DFT results

formula & space group & system & expt. & method & remark & result \\
\hline
Sr6CdZr(BO3)6 & R-3 & - & - & DFT-r2SCAN & - & m_e* 1.50 m_e \\
Ti2Rh intermetallic & I4/mmm, No. 139 & at 7.5 GPa & Ti2Rh (phase not stated) at ambient pressure: band gap 0 eV (a metal, no gap) & DFT-PBEsol & - & calculated band gap 0.00 eV \\
glassy Si0.71Sr0.29O0.651N0.706 & - & - & - & r2SCAN+rVV10 & a learned potential made the glass & dens. 3.332 g cm⁻³; E-modulus 99.354 GPa; average cation coordination number 4.769; bond length (mean) 2.092 Å; formation energy relative to the pure elements -2.083 eV/atom \\
gold & Fm-3m, No. 225 & - & volume 16.96 Å³/atom (diffraction) & vdW-DF2 & - & mean atomic volume 20.7 A^3/atom \\